Computed values

According to DFT (r2SCAN), MgBeF4 in I41/a has an incompressibility of 100 GPa.
At the DFT (PBEsol) level, Ta3NbC4 in Pm-3m shows an incompressibility of 340 GPa.
According to DFT (PBEsol), TaWMoIr in F-43m has an incompressibility of 295 GPa.
According to DFT (PBEsol), AlIrAgCu in P3m1 has an incompressibility of 171 GPa.
According to DFT (r2SCAN), Li4P2O7 in P-1 has an incompressibility of 58 GPa.
At the DFT (r2SCAN) level, TlB$_6$ in Pm$\bar{3}$m shows an incompressibility of 136 GPa.
According to DFT (PBEsol), InScN2 in P3m1 has an incompressibility of 139 GPa.
According to DFT (PBEsol), ordered Ge$_{0.25}$Si$_{0.75}$ in P3m1 (-2% (0001) biaxial strain) has an incompressibility of 100 GPa.
At the DFT (r2SCAN) level, Lu$_3$MgC in Pm$\bar{3}$m shows an incompressibility of 77 GPa.
At the MACE-MPA-0 (machine-learned potential) level, Zr$_2$TiSiO$_8$ in I$\bar{4}$m2 shows an incompressibility of 194 GPa.
At the PET-OMAD-S (machine-learned potential) level, AlB2-type ScB2 in P6/mmm (at 15 GPa) shows an incompressibility of 234 GPa. As measured, ScB2 (P6/mmm) has a bulk modulus of 196 GPa (powder, high-pressure X-ray diffraction).
At the PET-OMAD-S (machine-learned potential) level, TaHfC2 in R-3m shows an incompressibility of 268 GPa.
According to DFT (PBEsol), TiNi$_2$Sn in Fm$\bar{3}$m (pressure: 6 GPa) has an incompressibility of 201 GPa.
At the DFT (r2SCAN) level, ScPt$_2$Ge in Pnma shows an incompressibility of 166 GPa.
At the MACE-MPA-0 (machine-learned potential) level, sphalerite (ZnS) shows an incompressibility of 71 GPa. In the lab, ZnS (F-43m) shows a bulk modulus of 76.5 GPa (sphalerite).
At the DFT (PBEsol) level, B3 ZnO (-2% (001) biaxial strain) shows an incompressibility of 153 GPa. As measured, unstrained ZnO (wurtzite, P63mc) has a bulk modulus of 142.4 GPa.
At the DFT (r2SCAN) level, NaBaAlF6 in F-43m shows an incompressibility of 62 GPa.
At the DFT (r2SCAN) level, PbFe2(AsO4)2(OH)2 in C2/m shows an incompressibility of 94 GPa.
At the PET-OMAD-S (machine-learned potential) level, tetragonal Zr$_2$Fe shows an incompressibility of 117 GPa.
At the MACE-MPA-0 (machine-learned potential) level, CsCl-type CaCd shows an incompressibility of 27 GPa.
At the r2SCAN+rVV10 level, Rb$_3$AuPb$_2$Sn$_2$ in Pmmn shows an incompressibility of 17 GPa.
According to DFT (PBE), LaCu2Ge2 in I4/mmm has an incompressibility of 93 GPa.
According to DFT (PBE), CdS in P6$_3$mc (keeping the CdSe lattice) has an incompressibility of 27 GPa. In experiments on unstrained CdS (hexagonal, P63mc), the bulk modulus is 59 GPa (polycrystal, 293 K).
According to DFT (PBEsol), In$_2$GaAs$_3$ in P$\bar{3}$m1 has an incompressibility of 75 GPa.